Calculated properties

[r²SCAN+rVV10] Ti4Re2Hg (space group P4/nmm): density = 11.04 g/cm³, cohesive energy = 5.49 eV/atom, states at Fermi level = 0.47 per eV per atom
[PET-OMAD-S+D3(BJ) (machine-learned potential)] AuBr (space group P42/ncm), sheet, 1 layer: cleavage energy = 0.47 J/m²
[r²SCAN+rVV10] LaBi (space group Fm-3m): formation energy = -1.30 eV per atom [measured: formation enthalpy -53 kcal/mol (NaCl type)]
[PBEsol] cesium auride (space group Pm-3m, cubic), biaxial ε∥ = -1.2%, (110) plane: density = 7.794 g/cm³, mean distance to the nearest neighbour = 3.550 Å, shortest distance from Au to its first shell of neighbours = 3.550 Å, longest distance from Au to its first shell of neighbours = 3.598 Å, strain normal to the (110) plane = 0.753 % [measured: unstrained CsAu (CsCl type, Pm-3m): density 7.065 g/cm³]
[HSEsol] aluminum selenide (space group Cc, monoclinic): calculated least direct gap = 2.87 eV, density = 3.94 g/cm³ [measured: Al2Se3 (defect wurtzite, P63mc): band gap 3.1 eV (300 K); Al2Se3 (α): density 3.91 g/cm³]
[r2SCAN] Li8Ca3MgF16 (space group I4/mmm, tetragonal): harmonic heat capacity per volume at 298 K by r2SCAN = 3.33 MJ/(m³·K)
[r2SCAN] ilmenite-type CuVO3 (space group R-3): density = 5.47 g/cm³, energy above competing phases = -7 meV/atom, cohesive energy = 5.33 eV/atom
[PBEsol] CaAl2C2 (space group P-3m1, trigonal): calculated band gap = 0.75 eV
[r²SCAN+U] AgFe2OF5 (space group Pmma, orthorhombic): formation energy = -2.12 eV per atom
[r²SCAN+rVV10] tetragonal rubidium hexaiodotellurate: density = 4.59 g/cm³, energy above competing phases = -54 meV/atom, cohesive energy = 2.32 eV/atom
[PBE+D3(BJ)] Cd2PCl, 2D sheet, 2L, parallel orientation, Cd eclipsing Cd: binding energy of the two layers = 0.249 J/m²
[r²SCAN+rVV10] Sn3OsWO4 (space group R3m, rhombohedral): quadrupole splitting of ¹¹⁹Sn = 5.57 mm/s
[r²SCAN+D4] P4S6Br6 (space group R3): net magnetic moment = 0.00 μB per atom
[r2SCAN] NaTmO2 (space group C2/c, monoclinic) (remark: 4f moments left out): net magnetic moment = 0.00 μB per atom
[PBEsol] CaPd2As2 (space group I4/mmm, tetragonal): lowest optical phonon at the zone centre (negative if imaginary) = 45.09 cm⁻¹
[PBEsol] WGeC2 (space group R3m, rhombohedral): lowest optical phonon at the zone centre (negative if imaginary) = 89.75 cm⁻¹
[PET-OMAD-S (machine-learned potential)] HgZnS2 (space group P3m1, trigonal): shear modulus (Hill average) = 22.08 GPa, Young's modulus (Hill average) = 59.49 GPa, elastic constant C11 = 89.39 GPa, elastic constant C12 = 49.95 GPa, elastic constant C13 = 46.77 GPa, elastic constant C33 = 123.2 GPa
[r2SCAN] Co2ZrGe (space group Fm-3m, cubic): density = 8.51 g/cm³, energy above competing phases = 87 meV/atom, cohesive energy = 5.18 eV/atom, states at Fermi level = 0.18 per eV per atom
[r²SCAN+rVV10] RbFeF3 (space group P4/mmm, tetragonal): net magnetic moment = 0.00 μB per atom [measured: RbFeF3 (phase not stated): saturation moment per atom 0.103 μB (1.46 K, weak spontaneous moment)]
[PBEsol] Cs4PtAu3 (space group C2/m, monoclinic): volume = 37.0 Å³ per atom
[PBEsol] ScGaAl2N4 (space group P4mm, tetragonal) (remark: doubtful): mean electronic relative permittivity = 9.320, long-wavelength refractive index (mean over directions) = 3.053
[PBEsol] zinc oxide, pressure: 2 GPa: elastic constant C13 = 122.0 GPa, elastic constant C33 = 223.0 GPa, elastic constant C44 = 33.86 GPa, Poisson's ratio (Hill average) = 0.388, longitudinal speed of sound in a polycrystal = 5.960 km/s, transverse speed of sound in a polycrystal = 2.552 km/s [measured: ZnO (P63mc) at ambient pressure: C13 105.1 GPa (single crystal, 300 K), C33 211 GPa, C44 42.47 GPa, longitudinal speed of sound 6.33 km/s, transverse speed of sound 2.86 km/s (298 K); ZnO (wurtzite, P63mc) at ambient pressure: Poisson's ratio 0.35 (Voigt average from measured single-crystal stiffnesses)]
[PET-MAD-S 1.6+D3(BJ) (machine-learned potential)] aluminum chloride (space group C2/m, monoclinic), 2D sheet, number of layers: 1: cleavage energy = 0.21 J/m²
[r²SCAN+rVV10] K2TlCl3 (space group Cmmm, orthorhombic): calculated band gap = 4.10 eV